compound & space group & case & experiment & method & remark & result \\
\hline
ScSrAsO & Pmc2_1, orthorhombic & - & - & r2SCAN & elastically unstable & C11 62.2 GPa; C12 45.5 GPa; C13 35.2 GPa; C22 57.0 GPa; C23 29.7 GPa; C33 134 GPa \\
PdAu6Zn8 & R-3 & - & - & r2SCAN & - & V/N 17.3 Å³/atom \\
In3Zn2Ba8 & P2/m, monoclinic & - & - & r2SCAN & - & C46 -3.0 GPa \\
C4H10N3O5P & P-1, triclinic & - & - & r²SCAN+rVV10 & - & ratio of bulk modulus to shear modulus 3.02; longitudinal sound velocity 4.08 km/s; transverse speed of sound 1.95 km/s; average elastic wave velocity vm 2.20 km/s; Debye temperature 313 K; κL,min 1.0 W/(m K) \\
CaCu3Ir4O12 & Im-3 & - & - & r2SCAN & - & site-projected magnetic moment of Cu -0.42 Bohr magnetons; site-projected magnetic moment of Ir 0.31 Bohr magnetons; site-projected magnetic moment of O 0.04 Bohr magnetons \\
Sr3Sb2Te2S4 & R-3m, rhombohedral & - & - & r²SCAN+rVV10 & - & conduction-band density-of-states effective mass 0.35 m0; Nc at 300 K 5.2e+18 cm⁻³; energy separation to the next conduction band 0.28 eV; hole effective mass mh* 2.1 m0; hole DOS effective mass 1.7 m0; hole effective density of states (Nv) at 300 K 5.7e+19 cm⁻³ \\
HfLiON & I4_1md, tetragonal & - & - & r2SCAN & - & ΔEf -2.37 eV atom⁻¹ \\
C14H12N2O8 & P-1 & - & - & HSE06 & - & calculated band gap Eg 3.39 eV \\
La2SnSe & P4/mmm & - & - & HSE06 & - & calculated band gap Eg 0.00 eV \\
copper antimony diselenide (CuSbSe2) & P3m1, trigonal & - & - & HSE06 & - & calculated minimum vertical gap between the valence and conduction bands 0.64 eV \\
ZrCr2Ba3O9 & C2, monoclinic & - & - & HSE06 & - & calculated band gap Eg 2.30 eV \\
Cu2RhMg3 & P4/mmm, tetragonal & - & - & r2SCAN & - & ε2 at 0.5 eV excluding the intraband (Drude) term 81; ε2 at 0.75 eV excluding the intraband (Drude) term 65; ε2 at 1 eV excluding the intraband (Drude) term 30; ε2 at 1.25 eV excluding the intraband (Drude) term 25; ε2 at 1.5 eV excluding the intraband (Drude) term 19; ε2 at 2 eV excluding the intraband (Drude) term 10 \\
BiSnCa2N & P4/mmm, tetragonal & - & - & r2SCAN & - & compression modulus 62 GPa \\
melilite-type ZnCa2Si2O7 (110) surface & - & terminated by SiO over 2 O, from the bulk band edges & - & r2SCAN & - & surface EA 1.90 eV \\
Im-3m Fe(111) with a Fm-3m PrH2(111) overlayer & - & - & - & r²SCAN+rVV10 & - & work of separation 2.85 J m-2; closest atomic contact across the interface 1.74 Å; Φ(PrH2) − Φ(Fe) -1.08 eV \\
MoInMnF6 & P-31c, trigonal & - & - & r²SCAN+U & - & net magnetization 0.58 T \\
chalcopyrite copper gallium sulfide & - & Cu 2p3/2 core electrons & - & HSE06 & - & electron binding energy with the valence band edge Ev taken as zero 929.52 eV \\
α-lead(II) oxide & P4/nmm, tetragonal & - & band gap 1.9 eV (tetragonal, indirect) & GW (G0W0@r²SCAN) & - & calculated band gap Eg 2.23 eV \\
Al3TiSc5 & P6_3/mcm, hexagonal & - & - & r2SCAN & - & magnitude of e²qQ/h at the Al site 3.20 MHz; highest NQR transition frequency for Al 0.892 MHz \\
C8H10K2N2Zn & C2/c & - & volume 14.08 Å³/atom (170 K, diffraction) & r²SCAN+rVV10 & - & V/N 13.1 Å³/atom \\
amorphous As18S82 & - & - & - & r²SCAN+rVV10 & a learned potential made the glass; this method failed its lab check; its conductivities tend to be low & Allen–Feldman (AF) thermal conductivity at T = 300 K 0.155 W/(m K); heat diffusivity at 300 K 0.115 mm²/s \\
SrSnS3 & Pnma & - & - & r2SCAN & - & calculated minimum vertical gap between the valence and conduction bands 1.41 eV; calculated band gap in the presence of spin-orbit coupling 1.12 eV \\
LuNaP2S6 & P-1, triclinic & - & - & HSE06 & - & calculated band gap Eg 3.56 eV \\
In3PAsSb & Pm, monoclinic & [100] axis strained uniaxially by -3.6% & - & B1WC & doubtful & calculated band gap Eg 0.30 eV \\
SrW2O6 & C2/m & at 600 K & - & r²SCAN+U & - & wavenumber below which modes carry 50% of the heat in a polycrystal with 100 nm grains 60 cm⁻¹; wavenumber below which modes carry 90% of the heat in a polycrystal with 100 nm grains 323 cm⁻¹ \\
Zn2Te3O8 & C2/c & ion: Mn2+ & - & a hybrid's calculation of manganese's light (HSE06 ΔSCF on r²SCAN+U's structure, scaled to measurement) & - & Mn²⁺ photoluminescence (PL) energy 1.57 eV \\
ZrTa2Si & Cmcm & - & - & r2SCAN & - & ε2 at 3 eV excluding the intraband (Drude) term 14; ε2 at 5 eV excluding the intraband (Drude) term 11 \\
Cmce Bi2TeO6(010) with a P-43m Cu3TaSe4(100) overlayer & - & - & - & r²SCAN+rVV10 & - & closest atomic contact across the interface 2.04 Å \\
β-glycine (C2H5O2N) & P2_1, monoclinic & - & volume 7.78 Å³/atom (150 K, diffraction) & r²SCAN+rVV10 & - & V/N 7.4 Å³/atom \\
Pd6WTa & Cmmm, orthorhombic & - & - & PBEsol & - & ΔEf -0.30 eV atom⁻¹ \\
Fe4Sr2Ba2O11 & Cmmm, orthorhombic & - & - & r²SCAN+U & - & maximum sphere-projected spin moment 3.72 Bohr magnetons \\
ThSi2-type uranium disilicide & - & - & density 8.98 g/cm³ (body-centred tetragonal, theoretical density) & r2SCAN & - & density 8.71 g/cm3; decomposition energy (negative if stable) 11 meV per atom; cohesive energy per atom 5.35 eV atom⁻¹; density of states at the Fermi energy 0.68 per eV per atom \\